Simulation summary

Q: What does HSE06 give for Ge5SSeTe3 [Cm] (remark: without LO-TO splitting)?
A: The highest zone-center phonon is 253 cm-1.

Task: estimate the r²SCAN+rVV10 result for Ni2WSe4 [I-42m, no. 121] (remark: without LO-TO splitting).
Answer: highest zone-center phonon 306 cm-1

Q: What does HSE06 give for NaGaIn2Br6 [R-3, no. 148] (remark: without LO-TO splitting)?
A: The highest zone-center phonon is 178 cm-1.

Q: What does r²SCAN+rVV10 give for ZnC4N6 [Pnma, no. 62] (remark: has imaginary modes; without LO-TO splitting)?
A: The highest zone-center phonon is 2355 cm-1.

Task: estimate the PBEsol result for D1a WNi4 (-1% uniaxial strain along [100]) (remark: without LO-TO splitting).
Answer: highest zone-center phonon 274 cm-1

Task: estimate the r2SCAN result for RbScO2 [P6_3/mmc, no. 194] (at 3 GPa) (remark: without LO-TO splitting).
Answer: highest zone-center phonon 614 cm-1

Q: What does r²SCAN+rVV10 give for Na2Pt(OH)6 [P-3, no. 147] (remark: without LO-TO splitting)?
A: The highest zone-center phonon is 3540 cm-1.

Task: estimate the EAM (force field) result for PtAgCu2 [R-3m] (remark: without LO-TO splitting).
Answer: highest zone-center phonon 238 cm-1

Task: estimate the r²SCAN+U+rVV10 result for PbCu2O3 [Pmmn, no. 59] (remark: without LO-TO splitting).
Answer: highest zone-center phonon 614 cm-1

Task: estimate the PET-OMAD-S (machine-learned potential) result for Al4PAs2Sb [R3m, no. 160] (remark: without LO-TO splitting).
Answer: highest zone-center phonon 416 cm-1

Q: What does PBEsol give for Sc2BC2 [I4/mmm, no. 139] (+1.5% biaxial strain in the (001) plane, other dimensions held) (remark: without LO-TO splitting)?
A: The highest zone-center phonon is 1321 cm-1.

Task: estimate the PBEsol result for Ir2CoAl4 [P4/mmm, no. 123] (remark: without LO-TO splitting).
Answer: highest zone-center phonon 384 cm-1

Task: estimate the HSE06 result for Y2AgZn4Ga3 [P-4m2, no. 115] (remark: without LO-TO splitting).
Answer: highest zone-center phonon 253 cm-1

Task: estimate the r²SCAN+U result for SrVF5 [C2/c, no. 15] (remark: without LO-TO splitting).
Answer: highest zone-center phonon 580 cm-1

Task: estimate the r2SCAN result for ScSi4B18C [C2/m] (remark: without LO-TO splitting).
Answer: highest zone-center phonon 1125 cm-1

Task: estimate the r2SCAN result for AgCd2GaS4 [I-42m, no. 121] (remark: without LO-TO splitting).
Answer: highest zone-center phonon 338 cm-1

Task: estimate the r2SCAN result for vacancy-ordered double perovskite Cs2TeCl6 (remark: without LO-TO splitting).
Answer: highest zone-center phonon 282 cm-1
In the lab, it shows a highest zone-centre phonon of 286 cm⁻¹ (powder, Raman).

Q: What does PET-OMat-S (machine-learned potential) give for Ta2Pd [I4/mmm] (remark: without LO-TO splitting)?
A: The highest zone-center phonon is 160 cm-1.

Task: estimate the r2SCAN result for CaWO4 [Cmc2_1, no. 36] (remark: has imaginary modes; without LO-TO splitting).
Answer: highest zone-center phonon 899 cm-1
As measured, CaWO4 (I41/a) has a highest zone-centre phonon of 910 cm⁻¹ (spontaneous Raman).

Task: estimate the SevenNet-l3i5 (machine-learned potential) result for CoSnO3 [R-3, no. 148] (remark: without LO-TO splitting).
Answer: highest zone-center phonon 554 cm-1

Task: estimate the r2SCAN result for In5GaP4Sb2 [P3m1, no. 156] (remark: without LO-TO splitting).
Answer: highest zone-center phonon 345 cm-1

Task: estimate the PBEsol result for Co2Pd2Ni [I4mm, no. 107] (remark: without LO-TO splitting).
Answer: highest zone-center phonon 267 cm-1

Task: estimate the r2SCAN result for Ti(AsO4)F [C2/c, no. 15] (remark: without LO-TO splitting).
Answer: highest zone-center phonon 956 cm-1

Task: estimate the r²SCAN+rVV10 result for Sn3O4 [P2_1/c, no. 14] (+2.4% biaxial strain in the (100) plane) (remark: without LO-TO splitting).
Answer: highest zone-center phonon 685 cm-1
In experiments on Sn3O4 (monoclinic, P21/c), the highest zone-centre phonon is 700 cm⁻¹ (film, 295 K, Raman).